In experiments on Lu2 O7 Si2 (C2/m), the optical gap is 7.15 eV (10 K, exciton peak in synchrotron VUV luminescence excitation).
Task: estimate the optB88-vdW result for cubic Lu2 O7 Si2 (space group Fd-3m).
Answer: calculated minimum direct band gap 5.369 eV

Q: What does B3LYP+SOC give for Ga8TeSe7 (space group P3m1) (+1.5% uniaxial strain along [11-20])?
A: The calculated minimum direct band gap is 1.365 eV.

Task: estimate the HSE06 result for tetragonal Al1 Ga2 N1 P2 (space group I-4m2) (biaxially strained by -1.2% in the (001) plane).
Answer: calculated minimum direct band gap 1.409 eV

Q: What does r²SCANh give for trigonal Hf1 S1 Se1 (space group P3m1)?
A: The calculated minimum direct band gap is 1.930 eV.